Cs2Rb3NpO6 [C2/m] was studied in r2SCAN, where its formation energy per atom equals -2.15 eV/atom.

Within r2SCAN, Sr2Ag5Sn3 intermetallic [Ibam, no. 72] is found to have a formation energy per atom of -0.32 eV/atom.

Within revPBE, copper aluminate (CuAl2O4) [Fd-3m, no. 227] is found to have a formation energy per atom of -2.07 eV/atom. Experiment gives it a formation enthalpy of -2.701 eV/atom (powder, DSC of the reaction with CO).

Within r2SCAN, NiCu12Zn3 intermetallic [P4/mmm, no. 123] is found to have a formation energy per atom of -0.05 eV/atom.

Within r2SCAN, rhombohedral Fe7Th2 [R-3m, no. 166] is found to have a formation energy per atom of 0.04 eV/atom.

CdHfBr6 (cadmium hafnium bromide) [P-31c, no. 163] was studied in r2SCAN+rVV10, where its formation energy per atom equals -1.38 eV/atom.

Within optB88-vdW, tetragonal LaOCl [P4/nmm] is found to have a formation energy per atom of -3.49 eV/atom. Experiment gives LaOCl (P4/nmm) a formation enthalpy of -243.9 kcal/mol (298 K).

ScPd6Ga2 intermetallic [C2/m, no. 12] was studied in r2SCAN, where its formation energy per atom equals -0.67 eV/atom.

Within r2SCAN, Mg2Pd8Se (magnesium palladium selenide) [Immm, no. 71] is found to have a formation energy per atom of -0.39 eV/atom.

Within r2SCAN, YNi2Ge3 (yttrium nickel germanide) [I4/mmm, no. 139] is found to have a formation energy per atom of -0.59 eV/atom.

Within r2SCAN, Ca4HfN4 (calcium hafnium nitride) [P-1, no. 2] is found to have a formation energy per atom of -1.35 eV/atom.

Within LDA, BaNi [P63/mmc] (remark: doubtful: it includes the strain energy of another functional's geometry) is found to have a formation energy per atom of 0.05 eV/atom.